First-principles data

GGA-PBEsol gives intermetallic Na₂AuSn (F-43m, cubic) a density of 7.157 g/cm³, a mean distance to the nearest neighbour of 3.009 Å, a lattice constant a of 6.950 Å and a mean distance from the Na site to its 8 nearest neighbours of 3.009 Å.
r2SCAN, against HSE06's band edges gives H at an interstitial site in B3 beryllium telluride a defect's donor level, below the conduction-band bottom of 1.76 eV, an interstitial hydrogen's acceptor level above the valence-band top of 0.94 eV and a defect's deepest level, from the nearer band edge of 0.94 eV.
r2SCAN+rVV10 gives mercury uranium oxide (Hg₂UO₄) (C2/m, monoclinic) a formation energy of -2.00 eV/atom.
r²SCAN gives ordered Ba₀.₅Ca₀.₅ (Fd-3m, cubic) a density of 2.83 g/cm³ and a states at Fermi level of 0.88 per eV per atom.
r2SCAN+U gives tripotassium hexafluorocobaltate (P2/m, monoclinic) a net magnetic moment of 0.00 μB/atom.
r2SCAN+rVV10 predicts that barium yttrium gallium telluride (Ba₂YGaTe₅) (Cmc2₁, orthorhombic) has a density of 5.56 g/cm³, an energy above competing phases of 0 meV/atom and a cohesive energy of 4.24 eV/atom.
r2SCAN+rVV10 predicts that gallium oxide hydroxide (P2₁/m, monoclinic) has a theoretical least direct gap of 4.42 eV. Measurements on GaO(OH) (Pnma) find a band gap of 5.27 eV (film).
r2SCAN+U gives manganese iron fluoride (MnFe₄F₁₅) (C2, monoclinic) a density of 3.71 g/cm³ and an energy above competing phases of 10 meV/atom.
HSE gives sodium zinc scandium oxide (NaZn₂ScO₄) (P-3m1, trigonal) a theoretical least direct gap of 3.73 eV, a density of 4.61 g/cm³ and an energy above competing phases of 20 meV/atom.
r2SCAN+rVV10 predicts that ScHI₂ (Immm, orthorhombic) has a density of 4.30 g/cm³, an energy above competing phases of 120 meV/atom and a cohesive energy of 3.39 eV/atom.
r²SCAN gives KTlCN₂ (Cm, monoclinic) a formation energy of -0.22 eV/atom.
r²SCAN predicts that cesium copper phosphide (CsCu₄P₂) (R-3m, rhombohedral) has a density of 5.90 g/cm³, an energy above competing phases of 12 meV/atom, a cohesive energy of 3.53 eV/atom and a states at Fermi level of 0.24 per eV per atom.
r²SCAN gives vanadium oxide (V₄O₉) (Cm, monoclinic) a net magnetic moment of 0.15 μB/atom.
r2SCAN+rVV10 predicts that BiI3-type vanadium(III) iodide has a volume of 34.9 Å³/atom.
DFT-LDA predicts that C15 lanthanum dialuminide has a formation energy of -0.51 eV/atom. Experimentally, LaAl2 (Fd-3m) has a formation enthalpy of -36 kcal/mol (298 K).
r2SCAN, from the optical spectrum predicts that CaPtCd (P-62m) (wavelength: 633, thickness: 10) has a plasma energy of the free electrons of 4.49 eV.
phonons alone in PBEsol, at 300 K gives intermetallic ZrCuSn (P6₃mc, hexagonal) a mean free path of electrons at 300 K of 5.6 nm.
GGA-PBE gives chromium titanium nitride (CrTiN₂) (Imm2, orthorhombic) a net magnetic moment of 0.00 μB/atom.
HSE predicts that zirconium tin fluoride (ZrSnF₆) (P2/c, monoclinic) has a theoretical least direct gap of 5.03 eV.
r²SCAN gives yttrium hypocarbide (R-3m, rhombohedral) a volume of 23.2 Å³/atom. As measured, Y2C (R-3m) has a volume of 22.71 Å³/atom (diffraction).
PBEsol, from the optical spectrum predicts that intermetallic MgHgCd (P4mm, tetragonal) (wavelength: 300, thickness: 10) has a plasma energy of the free electrons of 8.43 eV.
LDA (VWN) gives trilithium antimonide (Fm-3m, cubic) (uniaxially strained by -1.5% along [111]) a theoretical smallest direct gap of 2.297 eV. Experimentally, Li3Sb (Fm-3m) has a smallest direct gap of 3.1 eV (film, optical).
r²SCAN predicts that praseodymium cadmium cobalt oxide (PrCdCo₂O₆) (R32, rhombohedral) has a density of 7.28 g/cm³, an energy above competing phases of 79 meV/atom and a states at Fermi level of 0.50 per eV per atom.
r2SCAN+rVV10 predicts that K₂NaBP₂ (R-3m, rhombohedral) has a volume of 25.7 Å³/atom. In experiments on K2NaBP2 (C2/m), the volume is 27.16 Å³/atom (diffraction).